At the r2SCAN meta-GGA level, Ta16SiC8As7 (P-6m2) shows a volume of 14.1 Å3/atom.

According to r2SCAN meta-GGA, La2MnPd4Ge3 (P-4m2) has a n(Pd 4d) per atom summed over filled states of 9.2, an EF-referenced center of mass of the occupied Pd 4d partial DOS of -3.61 eV, a n(Ge 4s) per atom summed over filled states of 1.4, an EF-referenced center of mass of the occupied Ge 4s partial DOS of -8.88 eV, a n(Ge 4p) per atom summed over filled states of 2.9 and an EF-referenced center of mass of the occupied Ge 4p partial DOS of -3.00 eV.

Experimentally, CuO (monoclinic, C2/c) has a hole mass of 0.5 m_e (polycrystal, 4.2 K, polaron mass, photoexcited holes, 35 GHz, cyclotron resonance). At the r2SCAN meta-GGA level, cupric oxide (P4₂/mmc) shows an electron DOS effective mass of 3.3 mₑ, a conduction-band effective DOS at 300 K of 1.5e+20 per cm³, an energy separation to the next conduction band of the same spin of 0.75 eV, a valence-band hole effective mass of 1.5 mₑ, a mh* (DOS) of 2.7 mₑ and an effective valence band density of states (300 K) of 1.1e+20 per cm³.

At the r2SCAN+rVV10 shifted to the HSE06 gap level, C₁₂H₁₂N₆O₄ (P1̄) shows a n (λ = 589 nm, E at 47° to a) of 1.50, an index of refraction at 589 nm for light polarized 38° from the c-axis of 1.77 and a n (λ = 589 nm, E at 49° to a) of 2.11.

At the r2SCAN meta-GGA level, Ir₆RuTi (P4/mmm) shows a density of states at the Fermi level of 0.79 per eV per atom.

At the SG4 level, Sc2Ge2O5 (P-3m1) shows a median ħω of optical transitions of 4.524 eV.

At the r2SCAN meta-GGA level, Hf3Rh2PdGaAl2 (Amm2) shows an ε2 at 3 eV excluding the intraband (Drude) term of 16 and an ε2 at 5 eV excluding the intraband (Drude) term of 11.

According to r2SCAN meta-GGA, IrSrSb (Pnma) has a formation energy of -0.67 eV per atom.

According to r2SCAN meta-GGA, the (0001) surface of CaAgP (P63/mmc) (remark: may be polar) has a surface energy of 1.42 J m-2.

At the r2SCAN meta-GGA level, Fe₂MgCa₃O₉ (P3̄m1) (remark: doubtful: two programs disagree under PBEsol) shows a calculated bandgap energy of 0.63 eV.

At the r2SCAN meta-GGA level, BaSrSe₂O₈ (R3̄) shows an electronic dielectric constant of 2.81, a lattice contribution to the static dielectric constant of 6.34, a real part of the refractive index of 1.67, a birefringence magnitude of 0.035, a sub-gap reflectivity R of 0.064 and an electronic polarisability of 17.0 Å³ per formula unit.

According to r2SCAN meta-GGA, Al₆CoGe₂ (P6̄2m) has a magnitude of the Ge quadrupole coupling constant of 16.0 MHz and a Ge NQR frequency ν_NQR (highest line) of 2.67 MHz.

At the r2SCAN+rVV10 level, GaSr₆N₂ (C2/m) shows an elastic stiffness constant C46 of 2.6 GPa.

Experimentally, unstrained CsIO3 (R3m) has a band gap of 4.2 eV (powder). According to HSE06@PBE, CsIO3 (R3m) (-2.4% biaxial strain in the (0001) plane, other dimensions held) has a calculated bandgap energy of 3.88 eV.

According to HSE06 hybrid DFT, CsK2PtO2 (Pnnm) has a magnitude of the largest Pt magnetic moment within atomic spheres of 0.43 Bohr magnetons and a magnitude of the largest O magnetic moment within atomic spheres of 0.20 Bohr magnetons.

At the r2SCAN meta-GGA level, SnRh₂Sr (P6₃/mmc) shows an ε2 at 0.5 eV excluding the intraband (Drude) term of 25, an ε2 at 0.75 eV excluding the intraband (Drude) term of 63, an ε2 at 1 eV excluding the intraband (Drude) term of 42, an ε2 at 1.25 eV excluding the intraband (Drude) term of 24, an ε2 at 1.5 eV excluding the intraband (Drude) term of 16 and an ε2 at 2 eV excluding the intraband (Drude) term of 10.

According to r2SCAN+rVV10, HgCuNa₂Cl₆ (P1) has an electron effective mass m* of 19.00 mₑ.

At the r2SCAN meta-GGA level, YSc2GaC (P4/mmm) shows a nearest-neighbour Sc–C distance of 2.25 angstrom, a nearest-neighbour Y–C distance of 2.40 angstrom and a nearest-neighbour Y–Ga distance of 3.19 angstrom.

According to r2SCAN meta-GGA, FeMgB₄ (Cmmm) (remark: metallic, and in good metals electrons carry most of the heat) has a bulk/shear modulus ratio of 1.22, a compressional wave velocity of 10.4 km/s, a vt of 6.47 km/s, an average speed of sound of 7.13 km/s, a Debye temperature of 1041 K and a κL,min of 3.1 W/m·K.

At the r2SCAN meta-GGA level, HfZr12In3 (P4/mmm) shows a calculated bandgap energy of 0.00 eV.

According to r2SCAN meta-GGA, Pt3Al5Si (C2/c) has a bulk modulus B0 of 150 GPa.

According to r2SCAN+rVV10 shifted to the HSE06 gap, C₂₀H₁₈CdN₂O₁₀ (P1̄) has an index of refraction at 26° to the b-axis for a wavelength of 589 nm of 1.67, an index of refraction at 589 nm for light polarized 14° from the c-axis of 1.82 and a n (λ = 589 nm, E at 31° to a) of 1.96.

According to HSE06 hybrid DFT, a neutral Ge interstitial in In₂Zn₃Ge₃N₈ (Cmm2) (32-atom supercell, elemental reference states) (remark: doubtful: it includes the strain energy of another functional's geometry) has an energy of formation of 4.31 eV.

At the vdW-DF2 level, Li2H4O2BrI (Pmm2) shows a calculated largest eigenvalue gap in the neighborhood of the Fermi level of 3.460 eV and a calculated highest occupied to lowest unoccupied eigenvalue gap of 3.460 eV.

According to r2SCAN meta-GGA, OsBaTeO₆ (P312) has a n(Ba 5p) per atom summed over filled states of 5.9, a VBM-referenced center of mass of the occupied Ba 5p partial DOS of -12.70 eV, a n(Os 5d) per atom summed over filled states of 5.5, a VBM-referenced center of mass of the occupied Os 5d partial DOS of -4.15 eV, a n(Te 5s) per atom summed over filled states of 0.9 and a VBM-referenced center of mass of the occupied Te 5s partial DOS of -10.75 eV.

According to r2SCAN meta-GGA, La8PdIn2 (Immm) has a ρλ figure of merit along the worst transport axis of 31.8 ×10⁻¹⁶ Ω m².

According to GGA-PBEsol, Ag2HgPbTe4 (I-42m) has a volume of 33.7 Å3/atom.

At the r2SCAN+rVV10 with HSE06 band edges level, a film of LaSF(001) on tetragonal BaTiO₃(100) shows a valence band offset ΔEv (positive if lower in BaTiO₃) of 0.25 eV and a conduction band offset ΔEc (positive if lower in BaTiO₃) of -0.68 eV.

According to r2SCAN meta-GGA, IrInBiO₆ (P3̄1c) has a density of states at the Fermi level of 0.041 per eV per atom.

At the r2SCAN meta-GGA level, TlHg₂CsTe₄ (I222) shows a volume of 42.3 Å3/atom.

At the HSE06 hybrid DFT level, ZnBi₂O₄ (C2/m) shows a calculated minimum direct band gap of 3.39 eV, a calculated Eg (with SOC) of 2.91 eV and a calculated minimum direct band gap with spin-orbit coupling of 3.31 eV.

According to HSE06 hybrid DFT, VPbTlBr₆ (P312) has a calculated bandgap energy of 2.07 eV.